F10LuTlZr in P21, monoclinic | r2SCAN (remark: without LO-TO splitting) | ω_max(Γ): 603 cm⁻¹
Cs2F6Si in Fm-3m, cubic | PBEsol (remark: without LO-TO splitting) | ω_max(Γ): 710 cm⁻¹; vs measured: highest zone-centre phonon 723 cm⁻¹ (powder, infrared absorption in Nujol mull)